{"formula": "tetragonal LaAuIn6", "sg": "P4/mmm", "xc": "DFT (r2SCAN)", "formation energy [eV per atom]": -0.36}
{"formula": "orthorhombic NaOH", "sg": "Pbcm", "xc": "DFT (r2SCAN)", "formation energy [eV per atom]": -1.44, "experiment": "NaOH (Cmcm): formation enthalpy -425.8 kJ/mol (powder, 298.15 K, solution calorimetry in water)"}
{"formula": "trigonal Ti3MoIr2", "sg": "P-3m1", "xc": "DFT (r2SCAN)", "formation energy [eV per atom]": -0.86}
{"formula": "monoclinic PbSnZn2Te4", "sg": "C2/m", "xc": "OFR2", "remark": "doubtful: it includes the strain energy of another functional's geometry", "formation energy [eV per atom]": -0.26}
{"formula": "NbW2S5Cl", "sg": "Pm", "xc": "HSE06+D3", "formation energy [eV per atom]": -1.06}
{"formula": "monoclinic Hf3CuGa3", "sg": "C2/m", "xc": "DFT (r2SCAN)", "formation energy [eV per atom]": -0.52}
{"formula": "Na2InAlTe4", "sg": "I-4", "xc": "PET-OMat-S (machine-learned potential)", "remark": "doubtful: it relaxed to a cell whose proportions differ from the given one's by over 8%", "formation energy [eV per atom]": -0.65}
{"formula": "trigonal Sn3Ge8Si", "sg": "P3m1", "xc": "DFT (LDA)", "formation energy [eV per atom]": 0.08}
{"formula": "tetragonal ZnZr8N4", "sg": "I4/m", "xc": "DFT (r2SCAN)", "formation energy [eV per atom]": -1.25}
{"formula": "cubic La3Ru4Ge4", "sg": "I-43m", "xc": "DFT (r2SCAN)", "formation energy [eV per atom]": -0.69}
{"formula": "monoclinic Ca2PdZrO6", "sg": "P21/c", "xc": "DFT (r2SCAN)", "formation energy [eV per atom]": -2.63}
{"formula": "Cr2GeC MAX phase", "sg": "P63/mmc", "xc": "r²SCAN+D3", "formation energy [eV per atom]": -0.06}
{"formula": "orthorhombic CrB", "xc": "PET-OMat-S (machine-learned potential)", "formation energy [eV per atom]": -0.53, "experiment": "formation enthalpy -75.3 kJ/mol (298.15 K)"}
{"formula": "TaMoPd2", "sg": "Cmmm", "xc": "PET-OMAD-S (machine-learned potential)", "formation energy [eV per atom]": -0.18}
{"formula": "rhombohedral SrIrInSn", "sg": "R3m", "xc": "DFT (r2SCAN)", "formation energy [eV per atom]": -0.49}
{"formula": "Cu3ZnSi4O12", "sg": "Pmn21", "xc": "r²SCAN+U", "formation energy [eV per atom]": -2.24}
{"formula": "cubic Sc3SeS3", "sg": "I4132", "xc": "DFT (r2SCAN)", "formation energy [eV per atom]": -2.11}
{"formula": "tetragonal CaRhSi3", "sg": "I4mm", "xc": "BEEF-vdW", "formation energy [eV per atom]": -0.55}
{"formula": "NbRh4Al5", "sg": "P4/mmm", "xc": "DFT-PBEsol", "formation energy [eV per atom]": -0.93}
{"formula": "monoclinic K3LiIrO4", "sg": "C2/c", "xc": "DFT (r2SCAN)", "formation energy [eV per atom]": -1.51}
{"formula": "triclinic BaBS3", "sg": "P1", "xc": "r²SCAN+rVV10", "formation energy [eV per atom]": -1.28}
{"formula": "NaTlInCl6", "sg": "P-31c", "xc": "r²SCAN+rVV10", "formation energy [eV per atom]": -1.41}
{"formula": "cubic BaSrNi2O6", "sg": "Fm-3m", "xc": "TM", "remark": "doubtful", "formation energy [eV per atom]": -1.64}
{"formula": "EuGa2(SeO3)4", "sg": "P2/m", "xc": "DFT (r2SCAN)", "formation energy [eV per atom]": -1.46}